DFT results

r²SCAN predicts that Pd13Sn2 (P-1) has a ΔHf of -0.29 eV atom⁻¹.
r2SCAN-L predicts that tetragonal YC2 (I4/mmm) has a ΔHf of -0.45 eV atom⁻¹. When YC2 (I4/mmm) is measured, the formation enthalpy is -91 kJ/mol (Knudsen effusion mass spectrometry at 2270-2550 K).
r²SCAN predicts that Fe4GaGeIr2 (P-4m2) has a ΔHf of -0.21 eV atom⁻¹.
vdW-DF-C09 predicts that MgCaO2 (Pmmn) (remark: doubtful: it includes the strain energy of another functional's geometry) has a ΔHf of -3.11 eV atom⁻¹.
r2SCAN+rVV10 gives SnZr3SSe7 (P3m1) (remark: doubtful: it includes the strain energy of another functional's geometry) a ΔHf of -1.33 eV atom⁻¹.
SevenNet-0 (machine-learned potential) predicts that CrSn2 (Fddd) has a ΔHf of 0.07 eV atom⁻¹.
r²SCAN predicts that Hf2SSi3 (Cmcm) has a ΔHf of -0.90 eV atom⁻¹.
BEEF-vdW gives Zn4Si2O7(OH)2·H2O (Imm2) a ΔHf of -1.72 eV atom⁻¹. Experimentally, Zn4Si2O7(OH)2·H2O (Imm2) has a formation enthalpy of -2.003 eV/atom (298.15 K, melt solution calorimetry).
HSEsol predicts that AlGeK (Pnma) has a ΔHf of -0.15 eV atom⁻¹.
MS2 gives GaAlNP (P3m1) (remark: doubtful: it includes the strain energy of another functional's geometry) a ΔHf of -0.56 eV atom⁻¹.
GGA-PBE gives palladium monoselenide (P42/mbc) a ΔHf of -0.33 eV atom⁻¹.
PET-OMat-S (machine-learned potential) predicts that Be2Mg3Se2Te3 (R3m) has a ΔHf of -0.71 eV atom⁻¹.
B3LYP gives γ-trigermanium tetranitride (Fd-3m) a ΔHf of 0.24 eV atom⁻¹. Experiment gives Ge3N4 (phase not stated) a formation enthalpy of -15.7 kcal/mol (298 K).
r²SCAN predicts that CuLaMg4 (Pmma) has a ΔHf of -0.12 eV atom⁻¹.
WC gives PbSSe3Zn3 (P3m1) (remark: doubtful: it includes the strain energy of another functional's geometry) a ΔHf of -0.55 eV atom⁻¹.
GGA-PBEsol predicts that GaIrTi6 (Pm-3) has a ΔHf of -0.45 eV atom⁻¹.